crystal	symmetry	case	experimental value	method	result
R3m MoS2(0001) on I4122 CdAs2(100)	-	-	-	r²SCAN+rVV10 with HSE06 band edges	valence-band edge of MoS<sub>2</sub> above that of CdAs<sub>2</sub> -0.878 eV; conduction-band edge of MoS<sub>2</sub> above that of CdAs<sub>2</sub> -0.376 eV
YbP<sub>2</sub>N<sub>4</sub>	Cc	-	-	DFT (r2SCAN)	P–N nearest-neighbor distance 1.62 Å; Yb–N nearest-neighbor distance 2.36 Å
Rh<sub>2</sub>SrBa<sub>3</sub>O<sub>9</sub>	P-3m1	under an applied pressure of 6 GPa	-	DFT-PBEsol	net magnetization 0.27 Bohr magnetons per atom
Cu3MnSe4	P-43m	-	-	DFT (r2SCAN)	net magnetization 0.25 Bohr magnetons per atom
Lu<sub>2</sub>Ba<sub>2</sub>O<sub>5</sub>	P4/mmm	-3% biaxial strain parallel to (001)	-	DFT (r2SCAN)	E<sub>strain</sub> 24.04 meV/atom; half-trace of the in-plane stress tensor (compression negative) -7.525 GPa
Sn<sub>3</sub>Th<sub>5</sub>	P6<sub>3</sub>/mcm	-	volume = 30.53 Å³/atom (diffraction)	DFT (r2SCAN)	volume per atom 31.3 Å3/atom
C<sub>18</sub>H<sub>14</sub>N<sub>2</sub>S<sub>4</sub>	P2<sub>1</sub>/c	-	-	r²SCAN+D3(BJ)	shortest center-to-vertex distance in the S coordination polyhedron 1.720 Å; longest S bond length in the first coordination shell 1.742 Å
HfV3O6	R-3	-	-	PET-OMat-S (machine-learned potential)	incompressibility 150 GPa
NaZn<sub>2</sub>Se<sub>2</sub>O<sub>7</sub>H	Pnma	-	-	DFT (r2SCAN)	n-type DOS effective mass 1.4 mₑ; conduction band effective density of states N<sub>c</sub> at 300 K 4.3e+19 cm^-3; E<sub>CB2</sub> − E<sub>CB1</sub> 0.03 eV; effective mass (holes) 4.6 mₑ; valence-band density-of-states effective mass 4.5 mₑ; effective density of states in the valence band at 300 K 2.4e+20 cm^-3
double perovskite AuAgCs<sub>2</sub>Cl<sub>6</sub>	I4/mmm	(100)-oriented surface, slab thickness = 7.2 Å	-	HISS+SOC	calculated band gap 2.97 eV
K3Nb2AsSe11	Cc	-	-	optB86b-vdW	formation energy from the elements -0.74 eV per atom
monoclinic FeC<sub>2</sub>O<sub>4</sub>·2H<sub>2</sub>O	-	-	-	r²SCAN+U+rVV10	one-dimensional rms displacement of Fe atoms at 0 K 0.049 Å; one-dimensional rms displacement of H atoms at 0 K 0.137 Å; one-dimensional rms displacement of C atoms at 0 K 0.057 Å; one-dimensional rms displacement of O atoms at 0 K 0.068 Å
CsTa34S4	P4/mmm	-	-	DFT (r2SCAN)	volume per atom 19.1 Å3/atom
plumboselite (Pb<sub>3</sub>O<sub>5</sub>Se)	Cmc2<sub>1</sub>	-	-	r²SCAN+rVV10	calculated direct band gap with SOC 2.78 eV
SbGa2B2P5	R3m	at 1.5 GPa	-	vdW-DF3-opt1	mean density of states in a window of roughly ±0.2 eV centred on E<sub>F</sub> 0.243 states/eV per atom
ZnCN<sub>2</sub>(110)/WSe<sub>2</sub>(0001) heterointerface	-	-	-	r²SCAN+rVV10 with HSE06 band edges	valence-band edge of ZnCN<sub>2</sub> above that of WSe<sub>2</sub> -2.05 eV; conduction-band edge of ZnCN<sub>2</sub> above that of WSe<sub>2</sub> 1.46 eV
CdKRb<sub>2</sub>F<sub>6</sub>	P-1	-	-	hybrid DFT (HSE06)	max. abs. magnetic moment per F atom (within atomic spheres) 0.23 μB; max. abs. magnetic moment per Cd atom (within atomic spheres) 0.23 μB
Al<sub>4</sub>Au<sub>4</sub>Ca	P4<sub>2</sub>/nmc	-	-	DFT (r2SCAN)	gold 5d occupation number per atom 9.6; occupied Au 5d band centre relative to E<sub>F</sub> -5.56 eV; aluminum 3p occupation number per atom 2.5; occupied Al 3p band centre relative to E<sub>F</sub> -3.79 eV
AgY	Pm-3m	-	-	DFT (r2SCAN)	density of states at the Fermi level 0.56 per eV per atom
ZnRh<sub>5</sub>Sc<sub>2</sub>Si<sub>2</sub>	P4/mbm	-	-	DFT (r2SCAN)	volume per atom 14.9 Å3/atom
SrZrO<sub>3</sub> (strontium zirconium oxide)	Pnma	Zr-site vacancy (V<sub>Zr</sub>), growth conditions most conducive to defect formation	-	r²SCAN with HSE06 band edges	formation energy in the -4 charge state with the Fermi level at the valence band maximum 13.21 eV
IrSc<sub>6</sub>Sb<sub>2</sub>	P-62m	(10-10)-oriented surface, Sc termination above Sb	-	DFT (r2SCAN)	outward relaxation of surface Sc atoms relative to the slab center -0.21 Å
La3CoSiS7	P63	-	-	DFT (r2SCAN)	electric field gradient V<sub>zz</sub> at La -9.44 ×10²¹ V/m²; quadrupole asymmetry parameter for lanthanum 0.91; La quadrupolar coupling constant C<sub>Q</sub> (absolute value) 47.0 MHz; La NQR frequency ν<sub>NQR</sub> (highest line) 9.18 MHz; electric field gradient V<sub>zz</sub> at Co -1.05 ×10²¹ V/m²; quadrupole asymmetry parameter for cobalt 0.00
CuPtRhSc	Pmmm	-	-	DFT (r2SCAN)	copper 3d occupation number per atom 9.7; occupied Cu 3d band centre relative to E<sub>F</sub> -2.53 eV
CrSCl (chromium thiochloride)	R3m	-	-	r²SCAN+rVV10	magnetic polarization J 0.59 T
RbAuTe	Pmma	at 300 K	-	r²SCAN+rVV10	lattice thermal conductivity (κ<sub>l</sub>) along [100] 1.0 W m-1 K-1; lattice thermal conductivity κ<sub>l</sub> in the b direction 0.38 W m-1 K-1; LTC along the c-axis 0.51 W m-1 K-1
Ca<sub>2</sub>Sr<sub>6</sub>N<sub>4</sub>Se	R3m	-	-	hybrid DFT (HSE06)	frequency of the lowest Γ-point optical mode (negative values denote imaginary frequencies) 62.65 cm-1
In<sub>2</sub>MgSe<sub>2</sub>S<sub>2</sub>	R-3m	(0001)-oriented surface, Se termination above In, from the bulk band edges	-	r²SCAN+rVV10	surface electron affinity 4.39 eV
K<sub>3</sub>H<sub>5</sub>P<sub>4</sub>O<sub>14</sub>	C2/c	-	-	DFT (r2SCAN)	elastic tensor component C<sub>46</sub> -2.1 GPa
Fm-3m RbH(100) on P21/c As2Se3(010)	-	-	-	r²SCAN+rVV10	W<sub>sep</sub> 0.357 J/m2; shortest nearest-neighbor distance across the interface 2.66 Å; interfacial dipole shift -1.85 eV
monoclinic C₇H₅AgN₂	P2₁/c, No. 14	-	-	r²SCAN+rVV10 shifted to the HSE06 gap	refractive index at 589 nm for light polarized at 10° to a 1.91; n (E ∥ b, λ = 589 nm) 2.03; principal refractive index at 589 nm (axis inclined 25° to c) 2.10
AlPt<sub>5</sub>Ni<sub>2</sub>Y<sub>2</sub>	P4/mbm	-	-	DFT (r2SCAN)	volume per atom 16.3 Å3/atom